First-principles data

| Formula | Space group | Case | Functional | Remark | Result | measured |
|---|---|---|---|---|---|---|
| C₆Cl₂N₂S₄ | P2₁/c | P = 2 GPa | r2SCAN+D3(BJ) | - | lattice constant a 3.621 Å; lattice constant b 7.644 Å; lattice constant c 15.32 Å; density 2.366 g/cm³; mean distance to the nearest neighbour 1.488 Å; shortest distance from Cl to its first shell of neighbours 1.708 Å | C6Cl2N2S4 (P21/c): a = 3.85, b = 7.958, c = 15.528 Å (293 K, X-ray diffraction, on the paper's own axes) |
| molybdenite (MoS₂) | P6₃/mmc | substitutional Ba on the Mo site (Ba_Mo) | r2SCAN+rVV10 with HSE06 band edges | further charges may be stable | unpaired electrons (charge +1) 1; unpaired electrons (charge 0) 0.00 | - |
| AlBNP | Pmc2₁ | ε_biax = +2% in the (001) plane | PET-OMat-S (machine-learned potential) | - | energy relative to the unstrained cell 9.061 meV/atom; mean in-plane stress, positive in tension 5.920 GPa | - |
| BaCa₂Zn₂Ge₂ | R-3m | - | DFT-r2SCAN | - | wavelength (dip in reflectance) 660 nm; reflectance (dip in reflectance) 38 % | - |
| Ru₅Ir₃ | Cmmm | - | DFT-r2SCAN | - | formation energy -0.01 eV per atom | - |
| Ba3Al3P5 | R-3c | - | r2SCAN+rVV10 and r2SCAN | - | electron Frohlich coupling 2.24; electron polaron binding 65 meV; electron polaron mass 3.0 m_e; hole Frohlich coupling 1.81; hole polaron binding 52 meV; hole polaron mass 1.5 m_e | - |
| TiWMn | Cmcm | - | DFT-r2SCAN | - | states at Fermi level with spin-orbit coupling 0.40 per eV per atom; cohesive energy with spin-orbit coupling 5.19 eV/atom | - |
| YRuPdGe₂ | I-4m2 | - | DFT-r2SCAN | - | bulk modulus 139 GPa | - |
| tetragonal TmOI(001)/rhombohedral Ba₃Nb₂O₈(01-12) junction | - | - | r2SCAN+rVV10 | - | work of separation 0.24 J/m²; shortest distance across 3.23 Å; interface dipole 0.02 eV | - |
| K2Zn(H2P2O7)2·2H2O | P-1 | - | DFT-r2SCAN | - | elastic constant (C11) 68.0 GPa; elastic constant (C12) 10.3 GPa; elastic constant (C13) 6.1 GPa; elastic constant (C22) 55.8 GPa; elastic constant (C23) 16.0 GPa; elastic constant (C33) 54.0 GPa | - |
| MgZr₃N₄ | I4/mmm | - | DFT-r2SCAN | - | field gradient Vzz (Mg) 0.11 ×10²¹ V/m²; field gradient's asymmetry (Mg) 0.00; quadrupole coupling size (Mg) 0.516 MHz; highest NQR line (Mg) 0.155 MHz | - |
| BaCu₂S₂ | I4/mmm | - | DFT-r2SCAN | - | electronic permittivity 8.38; ionic permittivity 14.3; refractive index 2.89; birefringence 0.117; reflectance below the gap 0.237; electronic polarisability 16.2 Å³ per formula unit | - |
| amorphous Zn73Ga14In7Sn6 oxide | - | - | r2SCAN+rVV10 | a learned potential made the glass | density 5.771 g/cm³; Young's modulus 103.539 GPa; mean coordination of the cations 4.406; mean bond length 1.990 Å; formation energy -1.667 eV/atom | - |
| a-Mg₂Sc₂O₅/GaN | - | - | dielectric-dependent PBE0 | a learned potential made the glass | calculated insulator gap 5.77 eV | - |
| Si0.875Ge0.125/Si0.75Ge0.25 on Si(001) | - | - | HSE06 + SOC | - | electron barrier from the first layer into the second 0.0451 eV; hole barrier from the first layer into the second -0.131 eV; calculated first layer's gap 1.02 eV; calculated second layer's gap 0.935 eV | - |
| 3R-WSe₂ | - | - | r2SCAN+rVV10 | - | mean Bader basin volume (W) 14.2 Å³; mean Bader basin volume (Se) 24.0 Å³ | - |